Computed values

With r2SCAN, we obtain for Rh3Bi (Pm-3m) a hull distance of 89 meV per atom, an E_coh of 4.66 eV/atom, a density of states at the Fermi energy of 0.41 per eV per atom, an unenhanced Sommerfeld coefficient γ of 3.84 mJ/(mol K²), a density ρ of 13.43 g/cm3 and an E_form (SOC) of 0.057 eV/atom.
Calculations on CaSO4 (I41/amd) with PET-OMAD-S (machine-learned potential) yield a lowest Γ-point phonon frequency excluding acoustic modes (imaginary reported as negative) of 78.59 cm⁻¹, a direction-averaged CLTE at 300 K of 11.54 10⁻⁶/K, a CTE perpendicular to c at 300 K of 12.16 10⁻⁶/K, a linear expansion coefficient α∥c at 300 K of 10.30 10⁻⁶/K, a thermodynamic Grüneisen parameter γth at 300 K of 1.104 and a heat capacity at 300 K under constant pressure of 101.22 J/(mol K). As measured, CaSO4 (Cmcm) has a linear thermal expansion coefficient of 12.3 10⁻⁶/K (295 K, high-temperature X-ray powder diffraction). As measured, CaSO4 (anhydrite, Cmcm) has a heat capacity of 97.65 J/(mol K) (298 K).
With r2SCAN, we obtain for ScMnFeB₂ (I4̄m2) a hull distance of 66 meV per atom, an E_coh of 5.34 eV/atom, a density of states at the Fermi energy of 0.39 per eV per atom, an unenhanced Sommerfeld coefficient γ of 4.55 mJ/(mol K²) and a density ρ of 5.54 g/cm3.
With r2SCAN, we obtain for Ca3GaAlGe2 (Imm2) a hull distance of 0.0 meV per atom, an E_coh of 3.58 eV/atom, a density of states at the Fermi energy of 0.24 per eV per atom, an unenhanced Sommerfeld coefficient γ of 3.99 mJ/(mol K²) and a density ρ of 3.53 g/cm3.
Calculations on Zr₂Pt₉Sb (P4/mmm) with r2SCAN yield a hull distance of 50 meV per atom, an E_coh of 6.21 eV/atom, a density of states at the Fermi energy of 0.30 per eV per atom, an unenhanced Sommerfeld coefficient γ of 8.5 mJ/(mol K²), a density ρ of 17.36 g/cm3 and an E_form (SOC) of -0.750 eV/atom.
With r2SCAN+rVV10, we obtain for glassy GeSbSeS (atomic ratio Ge:Sb:Se:S = 11:31:25:33) (remark: a learned potential made the glass) a vibrational entropy S_vib at 300 K of 4.73 k_B per atom and an E_ZPE of 29.5 meV per atom.
With PBEsol+DMFT, we obtain for RuPtP (F4̄3m) ((110) plane strained biaxially by +0.5%) a coefficient of the T-linear term in the electronic heat capacity of 2.601 mJ/(mol K²).
Calculations on V₃Te₂Se₂ (C2/m) with r2SCAN yield a hull distance of 13 meV per atom, an E_coh of 4.20 eV/atom, a density of states at the Fermi energy of 0.13 per eV per atom, an unenhanced Sommerfeld coefficient γ of 2.10 mJ/(mol K²), a density ρ of 6.07 g/cm3 and an E_form (SOC) of -0.819 eV/atom.
Calculations on TaCoCuAl (Pmm2) with PBEsol+DMFT yield a coefficient of the T-linear term in the electronic heat capacity of 8.104 mJ/(mol K²).
With PBEsol+DMFT, we obtain for Rh₃Ru₄Ti (Pmm2) a coefficient of the T-linear term in the electronic heat capacity of 20.832 mJ/(mol K²).
Calculations on Ir4NiSi2 (R-3m) (+3% biaxial strain in the (0001) plane) with PBEsol+DMFT yield a coefficient of the T-linear term in the electronic heat capacity of 12.306 mJ/(mol K²).
With r2SCAN, we obtain for SrIr₂O₆ (P3̄1m) a Cv (T = 50 K) of 32.4 J/(mol K), a Cv (T = 100 K) of 72.9 J/(mol K), a Cv (T = 200 K) of 134.1 J/(mol K), a Cv (T = 298 K) of 170.1 J/(mol K), a Cv (T = 600 K) of 207.9 J/(mol K) and a Cv (T = 1000 K) of 217.8 J/(mol K).
With r2SCAN+rVV10, we obtain for glassy Si–B–O–N (21.8 at.% Si, 19.3 at.% B, 31.8 at.% O and 27.1 at.% N) (remark: a learned potential made the glass) a vibrational entropy S_vib at 300 K of 1.35 k_B per atom and an E_ZPE of 121 meV per atom.
Calculations on La₂Ga₂Pb₃ (C2/m) with r2SCAN, quasi-harmonic to first order, at constant pressure, with the electrons' part, if any yield a r2SCAN isobaric heat capacity at 300 K of 177.8 J/(mol K).
Calculations on Ca2GaRhO5 (Cmc21) with r2SCAN yield a Cv (T = 50 K) of 18.9 J/(mol K), a Cv (T = 100 K) of 65.7 J/(mol K), a Cv (T = 200 K) of 138.6 J/(mol K), a Cv (T = 298 K) of 174.6 J/(mol K), a Cv (T = 600 K) of 209.7 J/(mol K) and a Cv (T = 1000 K) of 218.7 J/(mol K).
With r2SCAN, we obtain for SrPd2Al9 (I41/amd) a hull distance of 22 meV per atom, an E_coh of 3.96 eV/atom, a density of states at the Fermi energy of 0.39 per eV per atom, an unenhanced Sommerfeld coefficient γ of 11.0 mJ/(mol K²) and a density ρ of 4.33 g/cm3.
With r2SCAN, we obtain for HfNi2Si2 (I4/mmm) a hull distance of 0.0 meV per atom, an E_coh of 5.78 eV/atom, a density of states at the Fermi energy of 0.47 per eV per atom, an unenhanced Sommerfeld coefficient γ of 5.50 mJ/(mol K²), a density ρ of 8.76 g/cm3 and an E_form (SOC) of -0.771 eV/atom.
With r2SCAN+rVV10, we obtain for glassy Ti–Hf–Bi–O (27.4 at.% Ti, 3.7 at.% Hf, 2.7 at.% Bi and 66.2 at.% O) (remark: a learned potential made the glass) a vibrational entropy S_vib at 300 K of 2.19 k_B per atom and an E_ZPE of 72.2 meV per atom.
With r2SCAN, we obtain for Cu₂Au₂Ga (C2/c) a hull distance of 21 meV per atom, an E_coh of 3.59 eV/atom, a density of states at the Fermi energy of 0.26 per eV per atom, an unenhanced Sommerfeld coefficient γ of 3.10 mJ/(mol K²), a density ρ of 13.41 g/cm3 and an E_form (SOC) of -0.105 eV/atom.
With r2SCAN, we obtain for Mg₄AlB₁₀ (P6/mmm) a hull distance of 0.0 meV per atom, an E_coh of 5.01 eV/atom, a density of states at the Fermi energy of 0.18 per eV per atom, an unenhanced Sommerfeld coefficient γ of 6.5 mJ/(mol K²) and a density ρ of 2.77 g/cm3.
Calculations on SrMgPt (P4/nmm) with r2SCAN yield a hull distance of 0.0 meV per atom, an E_coh of 3.86 eV/atom, a density of states at the Fermi energy of 0.31 per eV per atom, an unenhanced Sommerfeld coefficient γ of 2.22 mJ/(mol K²), a density ρ of 6.93 g/cm3 and an E_form (SOC) of -0.764 eV/atom.
Calculations on Ti₆PtC₄ (Cmcm) with r2SCAN yield a hull distance of 14 meV per atom, an E_coh of 6.81 eV/atom, a density of states at the Fermi energy of 0.33 per eV per atom, an unenhanced Sommerfeld coefficient γ of 8.5 mJ/(mol K²), a density ρ of 6.67 g/cm3 and an E_form (SOC) of -0.968 eV/atom.
With r2SCAN, we obtain for CaBiO₃ (Pnma) a hull distance of 132 meV per atom, an E_coh of 4.46 eV/atom, a density of states at the Fermi energy of 0.18 per eV per atom, an unenhanced Sommerfeld coefficient γ of 2.10 mJ/(mol K²), a density ρ of 6.66 g/cm3 and an E_form (SOC) of -1.800 eV/atom.
Calculations on Sr₂Pd₄Zn₃Sn (P4̄m2) with r2SCAN yield a hull distance of 72 meV per atom, an E_coh of 3.38 eV/atom, a density of states at the Fermi energy of 0.40 per eV per atom, an unenhanced Sommerfeld coefficient γ of 9.4 mJ/(mol K²), a density ρ of 7.43 g/cm3 and an E_form (SOC) of -0.609 eV/atom.
With a learned potential, harmonic, on a structure that the potential relaxed and DFT didn't, we obtain for Ni₃InGe₂ (P6/mmm) (element: In) an upper edge divided by lower edge of the lowest-frequency gap in the phonon spectrum computed with a machine-learning force field (1 without a gap) of 1, a zero-point vibrational energy (ZPVE) from a machine-learning interatomic potential of 32.4 meV per atom, a MLIP vibrational entropy S_vib at 298 K of 195.0 J/(mol K), an In-projected average phonon frequency ⟨ω⟩ (ML potential) of 128 cm⁻¹ and an rms displacement of In along one axis at 298 K from a machine-learned potential of 0.088 Å.
With PBEsol+DMFT, we obtain for CoFe (C2/m) (+3% biaxial strain in the (001) plane, other dimensions held) a coefficient of the T-linear term in the electronic heat capacity of 19.126 mJ/(mol K²).
With r2SCAN, we obtain for Yb₂Tl (Pnma) a hull distance of 0.0 meV per atom, an E_coh of 2.48 eV/atom, a density of states at the Fermi energy of 1.45 per eV per atom, an unenhanced Sommerfeld coefficient γ of 10.23 mJ/(mol K²), a density ρ of 10.37 g/cm3 and an E_form (SOC) of -0.493 eV/atom.
Calculations on ScBe₅ (P6/mmm) with r2SCAN yield a S_vib at 50 K of 1.2 J/(mol K), a S_vib at 100 K of 8.4 J/(mol K), a S_vib at 200 K of 38.4 J/(mol K), a S_vib at 298 K of 73.2 J/(mol K), a S_vib at 600 K of 157.8 J/(mol K) and a S_vib at 1000 K of 229.2 J/(mol K).
With r2SCAN, we obtain for Sc₂Hf₃Al (Cmmm) a hull distance of 101 meV per atom, an E_coh of 5.21 eV/atom, a density of states at the Fermi energy of 1.02 per eV per atom, an unenhanced Sommerfeld coefficient γ of 14.46 mJ/(mol K²), a density ρ of 8.45 g/cm3 and an E_form (SOC) of -0.090 eV/atom.
With r2SCAN+rVV10, we obtain for Na₃CeU₃Se₈ (R3̄m) an E_coh of 4.80 eV/atom, a density of states at the Fermi energy of 0.42 per eV per atom, an unenhanced Sommerfeld coefficient γ of 14.7 mJ/(mol K²), a density ρ of 6.15 g/cm3 and an E_form (SOC) of -1.629 eV/atom.
Calculations on ordered Ge₀.₅Si₀.₅ (R3̄m) with self-consistent phonons (a learned potential corrected by r2SCAN, on DFT's structure as the potential relaxed it when warm) yield an onset temperature of phonon stability (SCPH, ML potential corrected to r²SCAN) of 0.0 K, a lattice anharmonicity σ at 300 K (SCPH with an r²SCAN-corrected force field, zero-point effects omitted) of 0.14, a lowest cell-doubling ω_static (SCPH, 300 K, r2SCAN-corrected MLP) of 69 cm⁻¹, a lowest static optical phonon frequency at Γ (SCPH, r²SCAN-corrected potential, 300 K) of 83 cm⁻¹, a minimum static SCPH frequency in the supercell at 300 K with a machine-learned potential corrected to r2SCAN of 43 cm⁻¹ and a SCPH vibrational entropy S_vib at 300 K (r2SCAN-corrected potential) of 24.9 J/(mol K).
Calculations on RbTbS2 (R-3m) with r2SCAN+rVV10 yield a Cv (T = 50 K) of 33.6 J/(mol K), a Cv (T = 100 K) of 65.2 J/(mol K), a Cv (T = 200 K) of 88.0 J/(mol K), a Cv (T = 298 K) of 94.0 J/(mol K), a Cv (T = 600 K) of 98.4 J/(mol K) and a Cv (T = 1000 K) of 99.2 J/(mol K).